Calculated properties

Q: What does r²SCAN shifted to the HSE06 gap give for cubic K10Si12Sr in I-43m, cubic?
A: The direct absorption at 589 nm is 15 per μm and the efficiency of an ideal solar cell 0.5 μm thick by direct absorption is 25.4 %.

Task: estimate the HSE06 hybrid DFT result for orthorhombic Cd2S3Zn in Imm2, orthorhombic.
Answer: computed least direct gap 2.37 eV and computed band gap with spin-orbit coupling 2.36 eV

Task: estimate the HSE06+BSE result for rhombohedral Al2B3N5 in R3m, rhombohedral (-0.75% (0001) biaxial strain).
Answer: refractive index at 589 nm with excitons 2.142

Q: What does r²SCAN+rVV10 give for orthorhombic I7N2NaPr4 in Pna2_1, orthorhombic (remark: 4f levels left out)?
A: The energy above hull is 0.0 meV/atom, the density is 5.41 g/cm³ and the formation energy with spin-orbit coupling is -1.689 eV/atom.

Q: What does r2SCAN meta-GGA give for tetragonal Al2RhV in P4/mmm, tetragonal?
A: The resistivity times mean free path along worst axis is 28.5 ×10⁻¹⁶ Ω m².

Task: estimate the HSE06+BSE result for orthorhombic O4Rb3Re in Imm2, orthorhombic (-1.2% strain applied along the [001] axis).
Answer: binding energy of the lowest direct exciton 2.529 eV and energy of the lowest bright exciton 2.433 eV

Task: estimate the r²SCAN with HSE06 band edges result for a Zr atom occupying a Hf lattice site in hexagonal H6HfK2 in P-62m, hexagonal (in equilibrium with the host's decomposition products) (remark: further charges may be stable).
Answer: formation energy with Fermi level in mid gap 0.36 eV

Q: What does HSE06+SOC give for trigonal GeInTe3 in P-31m, trigonal?
A: The undoped conductivity over relaxation time (600 K) is 0.0025 ×10¹⁸ per Ω m s and the undoped conductivity over relaxation time (900 K) is 0.067 ×10¹⁸ per Ω m s.

Q: What does r²SCAN+rVV10 give for monoclinic Cl2Cu3O6Se2 in C2/m, monoclinic?
A: The energy above hull is 1 meV/atom, the cohesive energy is 3.71 eV/atom and the density is 4.39 g/cm³.

Q: What does r²SCAN shifted to the HSE06 gap give for triclinic Ca4O20Si4SnTi3 in P-1, triclinic?
A: The refractive index at 589 nm (at 40° from b) is 1.86, the refractive index at 589 nm (at 17° from a) is 1.89 and the refractive index at 589 nm (at 26° from c) is 2.00.

Task: estimate the r²SCAN+rVV10 result for N in R-3c.
Answer: computed band gap 7.93 eV
In experiments on N2 (Pa-3), the optical gap is 8.5 eV (film, 6 K, VUV absorption).

Task: estimate the r2SCAN meta-GGA result for a (010)-oriented surface of monoclinic C4RuSr3 in C2/m, monoclinic (5.6 Å slab).
Answer: work function 3.37 eV

Task: estimate the r2SCAN meta-GGA result for tetragonal ordered CaMg0.5Zn1.5Ga2 in P-4m2, tetragonal.
Answer: unscreened plasma energy of free electrons 5.93 eV, least unscreened plasma energy over polarisations 5.14 eV, lowest plasmon 12.93 eV, plasmonic quality −ε1/ε2 at 633 nm 0.23, sunlight absorbed by an opaque piece 36 % and daylight through a 10 nm film 23 %

Task: estimate the HSE06 hybrid DFT result for tetragonal strontium thioaluminate in I422, tetragonal (lattice parameters set to BaAl2S4 values).
Answer: lowest optical phonon at the zone centre (negative if imaginary) 43.47 cm⁻¹

Q: What does r²SCAN+rVV10 with HSE06 band edges give for Ca on Cs's site in CsOH·3H2O in P21/c (in the growth that favours it most)?
A: The formation energy with Fermi level in mid gap is 1.35 eV.

Task: estimate the r²SCAN+rVV10 result for trigonal B7C2P7Si2 in P3m1, trigonal.
Answer: computed band gap 0.26 eV

Q: What does r²SCAN+U+rVV10 give for CsPbFe2Cl8 in P-1?
A: The states at the Fermi level is 0.63 per eV per atom.

Q: What does r²SCAN with HSE06 band edges give for a Zn interstitial in monoclinic P2S6Zn in C2/c, monoclinic (Δμ at the growth limit of lowest defect ΔH_f) (remark: further charges may be stable)?
A: The formation energy with Fermi level in mid gap is 2.11 eV.

Q: What does SevenNet-0 (machine-learned potential) give for hexagonal Al2GaGeLa2 in P-6m2, hexagonal (-0.5% (0001) biaxial strain) (remark: without LO-TO splitting)?
A: The highest zone-center phonon is 302 cm⁻¹.

Task: estimate the r²SCAN+rVV10 with dielectric-dependent hybrid r²SCAN band edges result for the cubic BeS (100)/cubic BAs (100) heterojunction, coincidence cell 3 (remark: this method missed its lab check).
Answer: valence offset (film less substrate) -2.05 eV and conduction offset (film less substrate) 0.90 eV

Q: What does r²SCAN+rVV10 with HSE06 band edges give for a Cu vacancy in tetragonal AlCuSe4Sn in I-4, tetragonal (Δμ at the growth limit of lowest defect ΔH_f)?
A: The formation energy with Fermi level at valence band top (charge 0) is 0.97 eV and the formation energy with Fermi level at valence band top (charge -1) is 1.04 eV.

Task: estimate the r²SCAN+SOC result for the (010) surface of Sc3In2Se6 in C2/m (17.3 Å film) (remark: doubtful: it includes the strain energy of another functional's geometry).
Answer: surface energy 0.74 J/m²

Task: estimate the r²SCAN+U result for Li5Cr2V3O10 in P-1.
Answer: electron effective mass 47.00 electron masses

Task: estimate the HSE06+SOC result for electrons in AgZnGaTe3 in Cm.
Answer: highest power factor over relaxation time (with a coefficient of at least 100 microvolt per K, 300 K) 4.6 ×10¹⁰ W/(m K² s) and highest power factor over relaxation time (with a coefficient of at least 100 microvolt per K, 600 K) 19 ×10¹⁰ W/(m K² s)